DFT results

compound & space group & functional & d(log moment)/d(log volume) & incompressibility K [GPa] & experiment \\
\hline
tetragonal Co$_8$Cu & I4/mmm & r2SCAN & 0.44 & 203 & - \\
Y3Co4Al4 & I-43m & r2SCAN & 10.7 & 80.1 & - \\
delta-VN & - & r2SCAN & 1.91 & 270 & VN (Fm-3m): bulk modulus 267.7 GPa (film, from elastic constants measured by line-focus acoustic microscopy) \\
tetragonal Ti$_2$MnGe$_2$ & P4/mbm & r2SCAN & 1.26 & 122 & - \\